formula  space group  case  functional  remark  result  expt.
BaPt(AsO4)2  P-3  -  DFT (r2SCAN)  -  VB1–VB2 splitting 0.15 eV  -
glassy In0.7Sn0.18W0.12O1.77  -  -  r2SCAN+rVV10  a learned potential made the glass  mass density ρm 7.02 g cm⁻³  -
InMg2NbO6  R3  -  DFT (r2SCAN)  -  In 5s orbital occupancy per atom 0.6; In 5s-band center vs. VBM (occupied states) -4.87 eV; In 5p orbital occupancy per atom 0.7; In 5p-band center vs. VBM (occupied states) -3.21 eV; Nb 4d orbital occupancy per atom 2.5; Nb 4d-band center vs. VBM (occupied states) -3.52 eV  -
LiZr4N5  I4/m  -  DFT (r2SCAN)  -  lowest plasma energy Ep over electric-field directions 4.34 eV; ratio of the two largest principal plasma energies (smaller/larger) 0.71; flat-surface solar absorptance 48 %; visible light transmittance of a film 10 nm thick 76 %; plasmonic FOM (−Re ε/Im ε) at 633 nm 0.73; optical reflectance for 633 nm light 52 %  -
LiScSnF6  P312  -  DFT (r2SCAN)  -  closest Sc–F contact distance 2.02 Å; closest Li–F contact distance 2.03 Å; closest Sn–F contact distance 2.42 Å  -
Mg2O3Zn  P-3m1  -  hybrid DFT (HSE06)  -  calculated band-gap energy 4.85 eV  -
CoNi2S4  Imma  -  DFT (r2SCAN)  -  Fermi-level DOS projected onto Ni 3d orbitals (per eV per Ni atom) 0.53; Fermi-level DOS projected onto Co 3d orbitals (per eV per Co atom) 0.48; Fermi-level DOS projected onto S 3p orbitals (per eV per S atom) 0.34  -
ordered Cd0.25Zn0.75Se  P-4m2  (001) face, terminated by half a layer of Zn over Se, Zn, Se and Cd  r2SCAN+rVV10  -  surface energy 0.70 J m⁻²  -
Au2SnY2  P4_2/mnm  -  DFT (r2SCAN)  -  N(EF) including spin-orbit coupling 0.34 per eV per atom  -
CdTe  P6_422  -  DFT (r2SCAN)  -  fixed-lattice dE_VBM/dT at 300 K 0.04 meV/K; VBM ZPR (fixed lattice) 16 meV; phonon-induced shift of the valence band top at T = 300 K in a fixed cell 24 meV  -
2H-Se2W  -  -  MS2  -  ΔEf -0.57 eV/atom  formation enthalpy -190 kJ/mol (at 298 K)
Sb2SnTe4  R-3m  Nb incorporated on the Sb sublattice (Nb(Sb)), substituted fraction x = 1/8  LDA (VWN)  -  total magnetization of the cell 1.999 Bohr magnetons; maximum atom-resolved spin moment 1.203 Bohr magnetons  -
Ca2AgCu2  C2/c  (010) surface, 8.4 Å film  hybrid DFT (HSE06)  -  density of states N(E) averaged over approximately EF ± 0.2 eV 0.441 states/eV per atom  -
Ag4ScY  C2/m  (010) plane strained biaxially by +1.5%, remaining dimensions unchanged  DFT (r2SCAN)  -  minimum optical phonon frequency ω_min at the Γ point (imaginary modes negative) 72.10 cm^-1  -
Ge2Rh3SiTi3  P-62m  -  DFT (r2SCAN)  -  Vzz(Ti) -0.77 ×10²¹ V/m²; (Vxx − Vyy)/Vzz at the Ti site 0.93; Ti NQCC (absolute value) 4.59 MHz; highest zero-field quadrupole resonance frequency of the Ti nuclei 0.892 MHz; Vzz(Rh) -1.89 ×10²¹ V/m²; (Vxx − Vyy)/Vzz at the Rh site 0.15  -
AgAl2CuSe4  I-42m  Co incorporated on the Cu sublattice (Co(Cu))  r2SCAN with HSE06 band edges  further charges may be stable  ZPL (h⁺ capture at q = 0) 0.96 eV; Franck–Condon shift for hole capture at charge 0 0.18 eV; average phonon energy for hole capture in charge state 0 31 meV; lower bound on the Huang–Rhys factor S for hole capture in charge state 0 5.7; ΔEb (classical, nonradiative hole capture, q = 0) 0.87 eV; luminescence band maximum for radiative capture of a hole by the defect with charge 0 0.78 eV  -